formula	method	phonon frequency with the largest IR intensity [1/cm]	I_IR of the most intense line [km/mol per formula unit]	total IR intensity per unit volume [km/mol per Å³]	IR intensity ratio I_max/ΣI [%]	maximum phonon frequency ω_max at the Gamma point (no NAC) [1/cm]	experiment
spinel CdCr2O4	DFT (r2SCAN)	452	3307	59.16	70	691	highest zone-centre phonon = 647 cm⁻¹ (cubic spinel, single crystal, 290 K, Raman scattering)